DFT results

* scheelite-type PbWO4 [I4_1/a, No. 88]: r2SCAN0 c33 104 GPa, c44 26.4 GPa, c66 41.9 GPa
* RuCoNiAl3 [P4mm, No. 99]: PBEsol c33 336.1 GPa, c44 127.3 GPa, free-carrier plasma energy averaged over all directions 4.066 eV, ħω_p,ab 4.363 eV, direction-averaged resistivity scaling figure of merit (ρ0λ) 15.60 10⁻¹⁶ Ω m², basal-plane ρλ 13.01 10⁻¹⁶ Ω m²
* Hf2ZnIn [P4/mmm, No. 123]: LDA c33 171.5 GPa, c44 81.01 GPa, polycrystalline Poisson's ratio ν (Hill average) 0.311, isotropic aggregate VP 4.000 km s⁻¹, polycrystalline shear wave velocity 2.094 km s⁻¹, Debye temperature from elastic wave velocities 264.4 K
* rhombohedral perovskite LaAlO3: rev-vdW-DF2 c33 382 GPa, c44 114 GPa, c66 94.7 GPa; vs lab value: C33 411 GPa (Brillouin scattering and ultrasound), C44 121 GPa (Brillouin scattering and ultrasound), C66 93 GPa (Brillouin scattering and ultrasound)
* MgScAl6 [P4/mmm, No. 123]: PBEsol c33 147.4 GPa, c44 55.18 GPa, polycrystalline Poisson's ratio ν (Hill average) 0.232, isotropic aggregate VP 7.346 km s⁻¹, polycrystalline shear wave velocity 4.339 km s⁻¹, Debye temperature from elastic wave velocities 554.5 K
* CaZnIn [I4/mmm]: PBEsol c33 71.62 GPa, c44 21.49 GPa, free-carrier plasma energy averaged over all directions 4.507 eV, ħω_p,ab 4.845 eV, Drude plasma energy ħω_p along the c axis 3.740 eV, direction-averaged resistivity scaling figure of merit (ρ0λ) 16.94 10⁻¹⁶ Ω m²
* K2Mg2SbBi [P4mm]: PBEsol c33 34.69 GPa, c44 10.57 GPa, polycrystalline Poisson's ratio ν (Hill average) 0.242, isotropic aggregate VP 3.263 km s⁻¹, polycrystalline shear wave velocity 1.903 km s⁻¹, Debye temperature from elastic wave velocities 197.7 K
* GaP: HSE06 c33 141 GPa, c44 72.4 GPa, c66 72.4 GPa; vs lab value: C44 70 GPa
* LiGaO2 [Pna21]: revPBE+D3 c33 156 GPa, c44 47.9 GPa, c66 49.0 GPa
* ZrTeSe [P-3m1]: r2SCAN+D3(BJ) c33 37.05 GPa, c44 12.13 GPa, polycrystalline Poisson's ratio ν (Hill average) 0.218
* GaAl2P3 [P3m1, No. 156]: PBEsol c33 169.7 GPa, c44 42.39 GPa, polycrystalline Poisson's ratio ν (Hill average) 0.265, Vickers hardness (empirical model) 7.269 GPa, isotropic aggregate VP 7.147 km s⁻¹, polycrystalline shear wave velocity 4.042 km s⁻¹
* CaLiBi [I4/mmm]: PBEsol c33 70.65 GPa, c44 14.23 GPa, polycrystalline Poisson's ratio ν (Hill average) 0.254, isotropic aggregate VP 3.344 km s⁻¹, polycrystalline shear wave velocity 1.921 km s⁻¹, Debye temperature from elastic wave velocities 212.0 K